First-principles data

Formula  Symmetry  observed  Method  Result
Bi2 Mg6 Sn1  #71  -  r2SCAN+rVV10  interband ε_2 at 0.5 eV 14; interband ε_2 at 0.75 eV 4.3; interband ε_2 at 1 eV 4.4; interband ε_2 at 1.25 eV 5.5; interband ε_2 at 1.5 eV 6.3; interband ε_2 at 2 eV 12
ScV2Al4  I4/mmm  -  r²SCAN  ρ 3.810 g/cc; average nearest-neighbor distance 2.625 Å; lattice parameter a 6.585 Å; unit-cell edge length c 5.122 Å; mean distance d_avg of the 10 nearest atoms from the V site 2.672 Å
Al2 Hg1 S1 Te3  #1  -  r2SCAN + spin-orbit coupling  spin-splitting energy ΔE (VB) 16 meV; valence-band spin-splitting coefficient α 0.54 eV Å; conduction-electron spin splitting 7 meV; conduction-band spin-splitting coefficient α 0.30 eV Å
Sb1 Te1 U1  #129  ordered moment 1.93 μB (tetragonal P4/nmm, single crystal, for U, magnetization)  LDA (VWN)  N(E) within ~0.2 eV of E_F 2.800 states/eV per atom; spin polarization near the Fermi level 89.84 %; largest local magnetic moment (spin contribution) 2.236 μ_B